Calculations on β-tin (under biaxial strain of +2% in the (001) plane) with DFT-r2SCAN yield a theoretical band gap Eg of 0.00 eV. Measurements on unstrained Sn (I41/amd) find a band gap of 0 eV (a metal, no gap).

With DFT-HSE06, we obtain for GaN₅S₅Cl₄ (#1) a theoretical band gap Eg of 2.57 eV.

With DFT-r2SCAN, we obtain for VO (P63/mmc) an atomic volume of 9.7 A^3/atom. Measurements on VO (Fm-3m) find a volume of 8.57 Å³/atom (diffraction).

Calculations on a (100) slab of sodium aurate (#12) (film thickness 8.9 Å) with DFT (LDA) yield a surface EA of 5.07 eV.